Computed values

| Compound | Space group | Case | Functional | Remark | Result | lab value |
|---|---|---|---|---|---|---|
| CsGeI3 | R3m | - | GGA-PBE | - | calculated smallest valence-to-conduction band separation at the same k-point 1.09 eV | band gap = 1.6 eV |
| pyrochlore scandium disilicate | Fd-3m | substitutional aluminum on the silicon site (Al_Si) | r²SCAN with HSE06 band edges | further charges may be stable | zero-phonon line for electron capture in charge state 0 4.87 eV; structural relaxation energy after a defect of charge 0 captures an electron 1.19 eV; avg. phonon energy (e⁻ capture at q = 0) 69 meV; HR factor S, lower limit (e⁻ capture, charge state 0) 17.2; classical electron capture barrier for charge state 0 2.84 eV; PL peak position for radiative electron capture by the 0 charge state 3.68 eV | - |
| film of CoO (100) on AlInAs2 (001) [zincblende (100)] | - | - | r²SCAN+rVV10 | - | work of separation W_sep 0.96 J/m2; shortest interfacial contact distance 2.22 angstrom; interfacial dipole energy -0.52 eV | - |
| palladium dioxide (PdO2) | Pnnm | electrons as charge carriers | HSE06+SOC | - | Seebeck coefficient at 900 K and a carrier concentration of 1e+18 cm⁻³ -794 μV K⁻¹; Seebeck coefficient at 900 K and a carrier concentration of 1e+19 cm⁻³ -605 μV K⁻¹; Seebeck coefficient at 900 K and a carrier concentration of 1e+20 cm⁻³ -408 μV K⁻¹; Seebeck coefficient at 900 K and a carrier concentration of 1e+21 cm⁻³ -217 μV K⁻¹ | - |
| MgCl2·H2O | Pnma | - | r²SCAN+rVV10 | - | ⟨q_Bader⟩(Mg) 1.75 e; ⟨q_Bader⟩(O) -1.30 e; ⟨q_Bader⟩(H) 0.63 e; ⟨q_Bader⟩(Cl) -0.85 e | - |
| Ta6W5Ga | Immm | - | r²SCAN | - | Ta 5d partial density of states at the Fermi level per eV per Ta atom 0.49; W 5d partial density of states at the Fermi level per eV per W atom 0.55; Ga 4s partial density of states at the Fermi level per eV per Ga atom 0.049; Ga 4p partial density of states at the Fermi level per eV per Ga atom 0.27 | - |
| C14H13CuN2O6P | P-1 | - | r²SCAN+rVV10 | - | H–O nearest-neighbor distance 0.97 angstrom; H–C nearest-neighbor distance 1.08 angstrom; C–O nearest-neighbor distance 1.26 angstrom; N–C nearest-neighbor distance 1.32 angstrom; nearest-neighbour C–C distance 1.36 angstrom; P–O nearest-neighbor distance 1.51 angstrom | - |
| Y3CuGeS7 | P6_3 | electrons as charge carriers | HSE06+SOC | - | Seebeck coefficient at 600 K and a carrier concentration of 1e+18 cm⁻³ -672 μV K⁻¹; Seebeck coefficient at 600 K and a carrier concentration of 1e+19 cm⁻³ -475 μV K⁻¹; Seebeck coefficient at 600 K and a carrier concentration of 1e+20 cm⁻³ -284 μV K⁻¹; Seebeck coefficient at 600 K and a carrier concentration of 1e+21 cm⁻³ -110 μV K⁻¹ | - |
| Sr2AcAlO5 | I4/mcm | - | r²SCAN+SOC | - | energy separation of the spin-split valence bands 0.00 meV; valence-band linear Rashba/Dresselhaus spin-splitting coefficient 0.00 eV Å; spin splitting ΔCB 0.00 meV; k-linear conduction-band spin-splitting coefficient 0.00 eV Å | - |
| Ta6Nb5W | Immm | - | r²SCAN | - | Ta 5d partial density of states at the Fermi level per eV per Ta atom 0.99; Nb 4d partial density of states at the Fermi level per eV per Nb atom 1.17; W 5d partial density of states at the Fermi level per eV per W atom 0.78 | - |
| Y3FeAl3Sn2 | P-62m | - | r²SCAN | - | net spin moment 0.0 μ_B/atom | - |
| YRhIrIn | F-43m | - | r²SCAN | - | real part of the dielectric constant at a wavelength of 633 nm -3.0; imaginary part of the relative permittivity at 633 nm 14 | - |
| CuAgZn6 | Pmm2 | - | r²SCAN | - | calculated band-gap energy 0.0 eV | - |
| SrEuZrTiO6 | F-43m | - | r²SCAN | - | solar absorptivity of the opaque material 85 %; fraction of daylight transmitted by a 10-nm-thick film 94 %; average interband contribution to Im(ε) in the 800–2500 nm range 2.7 | - |
| CaPdF4 | P2_1/c | - | r²SCAN | - | CBM effective mass 10.00 m0 | - |
| wolframite-type gallium niobate | - | holes in the valence band | r²SCAN+SOC | - | Seebeck coefficient at 300 K and a carrier concentration of 1e+18 cm⁻³ 754 μV K⁻¹; Seebeck coefficient at 300 K and a carrier concentration of 1e+19 cm⁻³ 556 μV K⁻¹; Seebeck coefficient at 300 K and a carrier concentration of 1e+20 cm⁻³ 360 μV K⁻¹; Seebeck coefficient at 300 K and a carrier concentration of 1e+21 cm⁻³ 178 μV K⁻¹ | - |
| AuGa2 in contact with Si (100) | - | - | r²SCAN with HSE06 band edges | this method failed its lab check | Schottky barrier Φn 0.78 eV; Schottky barrier Φp 0.34 eV | - |
| hafnium monosilicide (HfSi) | Cmcm | (001)-oriented surface, top layer HfSi, then HfSi | r²SCAN | - | out-of-plane displacement of outer hafnium atoms (positive away from the slab centre) -0.16 angstrom; out-of-plane displacement of outer silicon atoms (positive away from the slab centre) 0.11 angstrom | - |
| La2Rh5C3 | P4/mbm | - | r²SCAN | - | La 5d partial density of states at the Fermi level per eV per La atom 0.37; La 4f partial density of states at the Fermi level per eV per La atom 0.049; Rh 4d partial density of states at the Fermi level per eV per Rh atom 0.76; C 2p partial density of states at the Fermi level per eV per C atom 0.19 | - |
| MgZnTe2 | I-42d | substitutional aluminum on the zinc site (Al_Zn) | r²SCAN+rVV10 with HSE06 band edges | further charges may be stable | (+/-) charge transition level above the VBM 2.40 eV; (+/-) charge transition level below the CBM 0.40 eV | - |
| W3MoTe4Se4 | P3m1 | - | r²SCAN+rVV10 shifted to the HSE06 gap | - | calculated absorption onset energy minus bandgap 0.65 eV; photon energy hν at the 10 per micron onset of direct absorption 1.72 eV; absorption coefficient at 589 nm from direct transitions 24 per μm; ideal solar cell efficiency for a 0.5 μm thick absorber with direct absorption only 15.9 % | - |
| BaTeS3 | Pnma | sulfur vacancy (V_S), crystallographic site 8d, x/a = 0.12, y/b = 0.51, z/c = 0.84 | r²SCAN+rVV10 with HSE06 band edges | further charges may be stable | (2+/+) charge transition level above the VBM 0.79 eV; (2+/+) charge transition level below the CBM 1.89 eV; (+/0) charge transition level above the VBM 0.85 eV; (+/0) charge transition level below the CBM 1.83 eV | - |
| Mg2TeSe | I-42d | - | r²SCAN and r²SCAN+rVV10 | - | no 2.161; refractive index nc (E ∥ c) 2.163 | - |
| Sr2CeCrO6 | P2_1/c | - | r²SCAN+SOC | - | spin magnetization 0.17 T | - |